First-principles data

Calculations on Ti6ZnBi2 [P-62m] with r2SCAN meta-GGA yield an E above hull of 36 meV per atom, an atomization energy per atom of 3.98 eV atom⁻¹, a DOS at EF of 0.61 per eV per atom, a bare electronic specific heat coefficient γ of 13.05 mJ/(mol K²), a volumetric mass density of 7.55 g/cm3 and an E_form (SOC) of -0.168 eV atom⁻¹.
Calculations on La7MnBr12 [P-1, #2] with r²SCAN+rVV10 yield an E above hull of 59 meV per atom, an atomization energy per atom of 4.36 eV atom⁻¹, a DOS at EF of 0.20 per eV per atom, a bare electronic specific heat coefficient γ of 9.4 mJ/(mol K²) and a volumetric mass density of 4.64 g/cm3.
With r2SCAN meta-GGA, we obtain for Pd3AuGa [P-1, #2] an E above hull of 43 meV per atom, an atomization energy per atom of 4.10 eV atom⁻¹, a DOS at EF of 0.39 per eV per atom, a bare electronic specific heat coefficient γ of 4.65 mJ/(mol K²), a volumetric mass density of 12.64 g/cm3 and an E_form (SOC) of -0.389 eV atom⁻¹.
Calculations on Mg2Co3Sn [P6_3/mmc, #194] with r2SCAN meta-GGA yield an E above hull of 118 meV per atom, an atomization energy per atom of 3.49 eV atom⁻¹, a DOS at EF of 0.44 per eV per atom, a bare electronic specific heat coefficient γ of 6.18 mJ/(mol K²), a volumetric mass density of 6.22 g/cm3 and an E_form (SOC) of -0.013 eV atom⁻¹.
Calculations on Sr2Au4ZnGe3 [P-4m2, #115] with r2SCAN meta-GGA yield an E above hull of 2 meV per atom, an atomization energy per atom of 3.58 eV atom⁻¹, a DOS at EF of 0.42 per eV per atom, a bare electronic specific heat coefficient γ of 10.0 mJ/(mol K²), a volumetric mass density of 9.73 g/cm3 and an E_form (SOC) of -0.556 eV atom⁻¹.
With r2SCAN meta-GGA, we obtain for Nd3Si2S8I [C2/c, #15] an isochoric molar heat capacity at 50 K of 92 J/(mol K), an isochoric molar heat capacity at 100 K of 186 J/(mol K), an isochoric molar heat capacity at 200 K of 273 J/(mol K), an isochoric molar heat capacity at 298 K of 308 J/(mol K), an isochoric molar heat capacity at 600 K of 337 J/(mol K) and an isochoric molar heat capacity at 1000 K of 344 J/(mol K).
Calculations on Ta2Ru5B2As [P4/mbm, #127] with r2SCAN meta-GGA yield an E above hull of 0.0 meV per atom, an atomization energy per atom of 6.80 eV atom⁻¹, a DOS at EF of 0.28 per eV per atom, a bare electronic specific heat coefficient γ of 6.6 mJ/(mol K²), a volumetric mass density of 12.59 g/cm3 and an E_form (SOC) of -0.536 eV atom⁻¹.
Calculations on α-tungsten monoboride (WB) with r2SCAN meta-GGA yield a specific heat (300 K) of 0.197 J/(g K) and a Cel of 0.4 J/(mol K).
With r²SCAN+rVV10, we obtain for AuMo6Se6 [C2/m, #12] an E above hull of 117 meV per atom, an atomization energy per atom of 4.72 eV atom⁻¹, a DOS at EF of 0.38 per eV per atom, a bare electronic specific heat coefficient γ of 11.6 mJ/(mol K²), a volumetric mass density of 7.35 g/cm3 and an E_form (SOC) of -0.399 eV atom⁻¹.
Calculations on La2RuOsP2O2 [P-4m2, #115] with r2SCAN meta-GGA yield an E above hull of 0.0 meV per atom, an atomization energy per atom of 6.52 eV atom⁻¹, a DOS at EF of 0.20 per eV per atom, a bare electronic specific heat coefficient γ of 3.84 mJ/(mol K²), a volumetric mass density of 7.88 g/cm3 and an E_form (SOC) of -2.169 eV atom⁻¹.
Calculations on dolomite-type SrSn(BO3)2 with r2SCAN meta-GGA yield a 300 K volume of 12.03 Å³ per atom, a theoretical density at a temperature of 300 K of 4.47 g/cm3, a B_static of 110 GPa, a bulk modulus of elasticity at 0 K of 107 GPa, a bulk modulus of elasticity at 300 K of 106 GPa and a heat capacity at constant pressure (T = 300 K) of 161 J/(mol K). In experiments on it, the volume is 11.82 Å³/atom (diffraction).
Calculations on Ag5GaAl2 [Immm] with r2SCAN meta-GGA yield an E above hull of 94 meV per atom, an atomization energy per atom of 3.01 eV atom⁻¹, a DOS at EF of 0.28 per eV per atom, a bare electronic specific heat coefficient γ of 5.36 mJ/(mol K²) and a volumetric mass density of 8.03 g/cm3.
With r2SCAN meta-GGA, we obtain for FeTa3S6 [P6322] an E above hull of 0.0 meV per atom, an atomization energy per atom of 5.79 eV atom⁻¹, a DOS at EF of 0.34 per eV per atom, a bare electronic specific heat coefficient γ of 8.0 mJ/(mol K²), a volumetric mass density of 7.40 g/cm3 and an E_form (SOC) of -1.154 eV atom⁻¹.
Calculations on Mg2ZnAl3 [Cm, #8] with r2SCAN meta-GGA yield an E above hull of 46 meV per atom, an atomization energy per atom of 2.62 eV atom⁻¹, a DOS at EF of 0.22 per eV per atom, a bare electronic specific heat coefficient γ of 3.12 mJ/(mol K²) and a volumetric mass density of 2.87 g/cm3.
With r2SCAN meta-GGA, we obtain for Ti5In6 [Immm, #71] an E above hull of 78 meV per atom, an atomization energy per atom of 3.62 eV atom⁻¹, a DOS at EF of 0.49 per eV per atom, a bare electronic specific heat coefficient γ of 12.8 mJ/(mol K²) and a volumetric mass density of 6.98 g/cm3.
With PBEsol+DMFT, we obtain for RhNi3 [Pm-3m, #221] a Sommerfeld coefficient γ of 30.756 mJ/(mol K²).
With r2SCAN meta-GGA, we obtain for Ta2Mo3 [I4/mmm, #139] an E above hull of 0.0 meV per atom, an atomization energy per atom of 6.76 eV atom⁻¹, a DOS at EF of 0.55 per eV per atom, a bare electronic specific heat coefficient γ of 6.50 mJ/(mol K²), a volumetric mass density of 13.13 g/cm3 and an E_form (SOC) of -0.203 eV atom⁻¹.
With r2SCAN meta-GGA, we obtain for Pd3Cu2Sn [Cmmm, #65] an E above hull of 46 meV per atom, an atomization energy per atom of 4.18 eV atom⁻¹, a DOS at EF of 0.33 per eV per atom, a bare electronic specific heat coefficient γ of 4.62 mJ/(mol K²), a volumetric mass density of 10.65 g/cm3 and an E_form (SOC) of -0.283 eV atom⁻¹.
With PET-OMAD-S (machine-learned potential), we obtain for ordered BaTa0.5Nb0.5O3 [Fm-3m, #225] a mean coefficient of linear thermal expansion at T = 300 K of 6.516 ×10⁻⁶ K⁻¹, an average Grüneisen parameter at 300 K of 1.432, an isobaric heat capacity at 300 K of 103.10 J/(mol K) and a standard entropy at 298.15 K of 114.15 J/(mol K).
Calculations on MgPd8Cu2 [C2/m, #12] with r2SCAN meta-GGA yield an E above hull of 18 meV per atom, an atomization energy per atom of 4.06 eV atom⁻¹, a DOS at EF of 0.96 per eV per atom, a bare electronic specific heat coefficient γ of 25.0 mJ/(mol K²) and a volumetric mass density of 10.49 g/cm3.
With harmonic phonons (r²SCAN, with PBEsol+U's Born charges), we obtain for LaMnSbO6 [P312, #149] a harmonic vibrational entropy at 298 K from r2SCAN of 167.4 J/(mol K), a harmonic vibrational heat capacity at 298 K calculated with r2SCAN of 166.5 J/(mol K), a highest zone-centre mode frequency from r²SCAN, neglecting LO–TO splitting of 692 cm⁻¹, a frequency of the leading phonon instability in r²SCAN (negative, 0 if no mode is unstable) of 0 cm⁻¹, a lowest zone-centre optical mode frequency calculated with r2SCAN (negative if imaginary) of 120 cm⁻¹ and a ⟨ωph⟩ (r2SCAN) of 378 cm⁻¹.
With r2SCAN meta-GGA, we obtain for Zr2CuAs3 [P-4m2, #115] an E above hull of 111 meV per atom, an atomization energy per atom of 4.79 eV atom⁻¹, a DOS at EF of 0.29 per eV per atom, a bare electronic specific heat coefficient γ of 4.08 mJ/(mol K²) and a volumetric mass density of 7.06 g/cm3.
Calculations on silicon(II) sulfide (SiS) [Cmc2_1, #36] with r²SCAN+rVV10 yield a vib. entropy (50 K) of 5.2 J/(mol K), a vib. entropy (100 K) of 15.2 J/(mol K), a vib. entropy (200 K) of 33.6 J/(mol K), a vib. entropy (298 K) of 48.2 J/(mol K), a vib. entropy (600 K) of 79.2 J/(mol K) and a vib. entropy (1000 K) of 103.8 J/(mol K).
Calculations on ErBe13 [Fm-3c] with r2SCAN meta-GGA yield an E above hull of 0.0 meV per atom, a DOS at EF of 0.17 per eV per atom, a bare electronic specific heat coefficient γ of 5.7 mJ/(mol K²) and a volumetric mass density of 3.62 g/cm3. Measurements on ErBe13 (Fm-3c) find a density of 3.543 g/cm³ (X-ray density).